When LiDyP4O12 (C2/c, Z = 4, 295 K, diffraction) is measured, the volume of the conventional unit cell is 884.2 Å³. Researchers measured CaCO3 (Pnma, Z = 4, diffraction) and found that its volume of the conventional unit cell is 227 Å³. When ThPd3 (D0_24 (TiNi3 type), P63/mmc, Z = 4, annealed powder, X-ray powder diffraction) is measured, the volume of the conventional unit cell is 291.8 Å³. Researchers measured Tl10Hg3Cl16 (I4/m, 58 atoms per cell, diffraction) and found that its volume of the conventional unit cell is 1710 Å³. When CuSe3Br (Pmna, Z = 4, diffraction) is measured, the volume of the conventional unit cell is 496.1 Å³. When Li2Lu3Ge3 (Cmcm, Z = 4, diffraction) is measured, the volume of the conventional unit cell is 582.7 Å³. Researchers measured FeOOH (akaganéite (β), hollandite type, I4/m, Z = 8, mineral contains some Cl and H2O) and found that its volume of the conventional unit cell is 332.6 Å³. Researchers measured MnS (NaCl type (B1), Fm-3m, Z = 4, 299 K) and found that its volume of the conventional unit cell is 141.4 Å³. Researchers measured Al2SiO4F2 (Pnma, Z = 4, diffraction) and found that its volume of the conventional unit cell is 345.5 Å³. Researchers measured H7CNO (Pbca, 80 atoms per cell, 180 K, diffraction) and found that its volume of the conventional unit cell is 667.1 Å³. Researchers measured C9H10AgNO3 (P21, 48 atoms per cell, 296 K, diffraction) and found that its volume of the conventional unit cell is 473.6 Å³. When Rb2GeF6 (J1_13 type, P-3m1, 9 atoms per cell) is measured, the volume of the conventional unit cell is 141.3 Å³.